We ran HSE06 on cubic pyrochlore Pb<sub>2</sub>Ta<sub>2</sub>O<sub>7</sub> and found that its calculated band gap is 2.61 eV.
When RuAl<sub>2</sub>(10-10) surface (P-3m1) (9.9 Å thick film) is calculated with r²SCAN, the density of states within about 0.2 eV of the Fermi level is 0.551 states/eV per atom.
We ran PET-OMAD-S (machine-learned potential) on rock-salt AgCl (pressure: 2 GPa) and found that its shear modulus (Hill average) is 8.25 GPa, its Young's modulus (Hill average) is 23.74 GPa, its elastic constant C11 is 94.84 GPa, its elastic constant C12 is 49.21 GPa, its elastic constant C44 is 3.49 GPa and its Poisson's ratio (Hill average) is 0.439. When AgCl (Fm-3m) at ambient pressure is measured, the Young's modulus is 19.99 GPa (single crystal) and the C12 is 39.08 GPa (single crystal, 20 K, ultrasonic). When AgCl (NaCl structure, Fm-3m) at ambient pressure is measured, the C44 is 6.25 GPa (single crystal, 298 K). When AgCl (NaCl type, Fm-3m) at ambient pressure is measured, the C11 is 59.85 GPa (single crystal, 300 K, adiabatic). When AgCl (cerargyrite, Fm-3m) at ambient pressure is measured, the Poisson's ratio is 0.41. When AgCl (rock salt, Fm-3m) at ambient pressure is measured, the shear modulus is 7.94 GPa (295 K, Hill average of single-crystal elastic constants, ultrasonic pulse).
When MgZn<sub>2</sub>Se<sub>3</sub> (Imm2) is calculated with HSE06@PBE, the calculated smallest direct gap is 2.675 eV.
We ran MACE-MPA-0 (machine-learned potential) on NiCuAl (Pmmm) and found that its volume is 14.8 Å³/atom.
When BaLa<sub>2</sub>Sb<sub>4</sub> (R-3m) is calculated with r²SCAN, the density is 5.85 g/cm³, the energy above competing phases is 186 meV/atom, the cohesive energy is 3.94 eV/atom and the states at Fermi level is 0.23 per eV per atom.
When NaCu<sub>3</sub>O<sub>2</sub> (Ibam) is calculated with r²SCAN, the hole mass in the heaviest direction is 5.127 mₑ, the holes' distance to the next band at their edge is 0.02 eV and the mean mass of the heavier carrier is 1.53 mₑ.
When zinc-blende MgSe (F-43m) is calculated with PBE, the volume is 26.9 Å³/atom.
We ran PBEsol on PbNb<sub>2</sub>CCl<sub>2</sub> (P-3m1) (wavelength: 633, thickness: 10) and found that its least plasma energy over polarisations is 0.61 eV, its reflectance at 633 nm is 51 %, its plasmonic quality −ε1/ε2 at 633 nm is 0.05, its lightness L* is 76, its redness a* is 4 and its yellowness b* is -3.
We ran r2SCAN+U on Mn<sub>5</sub>O<sub>8</sub> (C2/m) and found that its lead of parallel spins over the best other order is 5.6 meV per magnetic atom.
When K<sub>2</sub>AuAs (Cmcm) is calculated with r²SCAN, the density is 4.93 g/cm³, the energy above competing phases is -56 meV/atom and the cohesive energy is 2.62 eV/atom.
We ran r2SCAN+rVV10 on Cs<sub>3</sub>PdF<sub>5</sub> (P4/mmm) and found that its density is 4.52 g/cm³, its energy above competing phases is 97 meV/atom and its cohesive energy is 3.68 eV/atom.
We ran PET-MAD-S 1.6 (machine-learned potential) on MgGeN2 (R3m) and found that its elastic constant C44 is 64.26 GPa, its Poisson's ratio (Hill average) is 0.251, its longitudinal speed of sound in a polycrystal is 7.491 km/s, its transverse speed of sound in a polycrystal is 4.321 km/s and its elastic Debye temperature is 624.9 K.
When rock-salt VC (pressure: 10 GPa) is calculated with optB88-vdW, the calculated band gap is 0.00 eV. As measured, VC (NaCl type, Fm-3m) at ambient pressure has a band gap of 0 eV (a metal, no gap).
We ran r²SCAN on GdNi<sub>4</sub>In (F-43m) and found that its net moment is 1.12 μB/atom. Experiment gives it a saturation moment per atom of 1.15 μB (powder, 2 K, SQUID magnetometry).
We ran VASP (PBEsol with hybrid band edges) on 575 °C-annealed BAs with a BP content of 10% and beryllium doping of 10^18.75 cm⁻³ (growth conditions: 900 °C, anion share 0.5, 10^−3 bar hydrogen) (remark: in holes, at the solubility limit) and found that its log10 of the doping limit per cm³ is 19.13.